Simulation summary

HISS predicts that C₁₄H₈Se₂ (space group Pbca) has a calculated band-gap energy of 3.63 eV.

hybrid DFT (HSE06) predicts that NaZnPuO5 (space group C2/c) has a calculated band-gap energy of 2.79 eV.

rVV10 gives In2 S4 Te1 (space group C2/m) (biaxial ε∥ = -0.75%, (001) plane) a calculated band-gap energy of 0.67 eV.

hybrid DFT (HSE06) gives As1 B7 N6 (space group R3m) a calculated band-gap energy of 0.00 eV.

hybrid DFT (HSE06) gives Fe1 O8 P2 Sn1 (space group P2₁/m) a calculated band-gap energy of 2.25 eV.

hybrid DFT (HSE06) predicts that Ta4NbWC3 (space group P3m1) has a calculated band-gap energy of 0.00 eV.

hybrid DFT (HSE06) predicts that Ca1 Pb2 (space group R-3m) has a calculated band-gap energy of 0.00 eV.

r2SCAN+rVV10 predicts that Br6 Cs1 Ta1 (space group C2/m) has a calculated band-gap energy of 2.34 eV.

hybrid DFT (HSE06) predicts that Cd1 F6 Ga1 Na1 (space group P-31c) has a calculated band-gap energy of 6.66 eV.

hybrid DFT (HSE06) gives Al1 F1 O4 Sr3 (space group I4/mcm) a calculated band-gap energy of 6.04 eV.

GW (G0W0@r2SCAN) gives yavapaiite (KFe(SO₄)₂) a calculated band-gap energy of 4.30 eV.

GW (G0W0@r2SCAN) predicts that O2 Pt1 (space group P6₃mc) has a calculated band-gap energy of 2.81 eV. Experiment gives O2 Pt1 (P-3m1) a band gap of 1.8 eV (nanostructure, quoted from Jin et al.).